CoCaP₂O₇ (space group P1̄) | r²SCAN+U | theoretical minimum direct band gap: 3.79 eV
GaMnCoO₄ (space group P4₁22) | HSE06 hybrid DFT | theoretical minimum direct band gap: 1.96 eV
CmZnSbO (space group P4/nmm) | r2SCAN meta-GGA | theoretical minimum direct band gap: 0.50 eV
LiNa₂SbCl₆ (space group R3) | HSE06 hybrid DFT | theoretical minimum direct band gap: 4.41 eV | theoretical band gap in the presence of spin-orbit coupling: 4.01 eV | theoretical lowest direct bandgap including spin-orbit interaction: 4.19 eV
Pd₂As₂O₇ (space group C2/c) | r2SCAN meta-GGA | theoretical minimum direct band gap: 1.27 eV
Al₂InCsCl₈ (space group R3̄) | HSE06 hybrid DFT | theoretical minimum direct band gap: 5.09 eV | theoretical band gap in the presence of spin-orbit coupling: 5.03 eV
KWO(P2O7) (space group P21/c) | HSE06 hybrid DFT | theoretical minimum direct band gap: 3.07 eV
Hg₃FrCl₇ (space group C2/m) | HSE06 hybrid DFT | theoretical minimum direct band gap: 3.54 eV | theoretical band gap in the presence of spin-orbit coupling: 3.42 eV | theoretical lowest direct bandgap including spin-orbit interaction: 3.48 eV
C₁₀H₁₀Br₂Cl₄CuN₂ (space group C2/c) | HSE06 hybrid DFT | theoretical minimum direct band gap: 3.09 eV
PaRbSeS₂ (space group P4/mmm) | HSE06 hybrid DFT | theoretical minimum direct band gap: 1.86 eV | theoretical band gap in the presence of spin-orbit coupling: 1.56 eV | theoretical lowest direct bandgap including spin-orbit interaction: 1.56 eV
Rb₂Cs₂TeSe (space group P4mm) | HSE06 hybrid DFT | theoretical minimum direct band gap: 2.66 eV | theoretical band gap in the presence of spin-orbit coupling: 2.51 eV | theoretical lowest direct bandgap including spin-orbit interaction: 2.51 eV
WLaO₄F (space group C2/m) | r2SCAN meta-GGA | theoretical minimum direct band gap: 4.96 eV | theoretical band gap in the presence of spin-orbit coupling: 4.86 eV
SbSBr (space group Pnma) | HSE06+D3 | theoretical minimum direct band gap: 2.55 eV [measured: band gap 2.2 eV]
SnCrKS₄ (space group Pm) | HSE06 hybrid DFT | theoretical minimum direct band gap: 2.36 eV | theoretical band gap in the presence of spin-orbit coupling: 2.03 eV
CdC2H3PO3·H2O (space group Pmn21) | HSE06 hybrid DFT | theoretical minimum direct band gap: 5.49 eV | theoretical band gap in the presence of spin-orbit coupling: 5.47 eV
K₂P₂S₆ (space group Immm) | r²SCAN+rVV10 | theoretical minimum direct band gap: 1.91 eV
VMgFrF₆ (space group Imma) | HSE06 hybrid DFT | theoretical minimum direct band gap: 3.77 eV | theoretical band gap in the presence of spin-orbit coupling: 3.76 eV
C8H20NiO8 (space group P-1) | HSE06 hybrid DFT | theoretical minimum direct band gap: 6.11 eV
CaNi2TeO6 (space group R3) | HSE06 hybrid DFT | theoretical minimum direct band gap: 4.01 eV | theoretical band gap in the presence of spin-orbit coupling: 3.90 eV
Cr₄NiZnO₈ (space group Cm) | HSE06 hybrid DFT | theoretical minimum direct band gap: 3.90 eV
RbMn2PuCl8 (space group R32) | HSE06 hybrid DFT | theoretical minimum direct band gap: 3.37 eV
NbCuCs₂Se₄ (space group Fddd) | HSE06 hybrid DFT | theoretical minimum direct band gap: 2.91 eV
RuO₄ (space group C2/c) | HSE06 hybrid DFT | theoretical minimum direct band gap: 3.57 eV | theoretical band gap in the presence of spin-orbit coupling: 3.51 eV
ScI2Br (space group Immm) | HSE06 hybrid DFT | theoretical minimum direct band gap: 2.69 eV | theoretical band gap in the presence of spin-orbit coupling: 2.42 eV | theoretical lowest direct bandgap including spin-orbit interaction: 2.61 eV
tetragonal BiOCl (space group P4/nmm) | HSE06 hybrid DFT | theoretical minimum direct band gap: 4.12 eV | theoretical band gap in the presence of spin-orbit coupling: 3.23 eV | theoretical lowest direct bandgap including spin-orbit interaction: 3.74 eV [measured: smallest direct gap 3.5 eV (298 K, optical absorption), band gap 3.21 eV (undoped)]
K₂ThAs₂O₈ (space group P2₁/c) | HSE06 hybrid DFT | theoretical minimum direct band gap: 6.20 eV | theoretical band gap in the presence of spin-orbit coupling: 6.13 eV | theoretical lowest direct bandgap including spin-orbit interaction: 6.13 eV
galena (PbS) | r²SCANh | theoretical minimum direct band gap: 1.01 eV [measured: smallest direct gap 0.41 eV (rocksalt, 300 K, direct)]
La₅NaS₈ (space group I4̄) | HSE06 hybrid DFT | theoretical minimum direct band gap: 2.84 eV | theoretical band gap in the presence of spin-orbit coupling: 2.79 eV
PdTlBr₃ (space group C2/c) | HSE06 hybrid DFT | theoretical minimum direct band gap: 1.87 eV | theoretical band gap in the presence of spin-orbit coupling: 1.70 eV | theoretical lowest direct bandgap including spin-orbit interaction: 1.85 eV
Hf₂Cs₃P₅S₁₈ (space group Cc) | HSE06 hybrid DFT | theoretical minimum direct band gap: 3.18 eV | theoretical band gap in the presence of spin-orbit coupling: 3.16 eV | theoretical lowest direct bandgap including spin-orbit interaction: 3.18 eV
NbZrBaKO₆ (space group F4̄3m) | HSE06 hybrid DFT | theoretical minimum direct band gap: 3.72 eV
AmLiFr₂I₆ (space group Fm3̄m) | HSE06 hybrid DFT | theoretical minimum direct band gap: 1.64 eV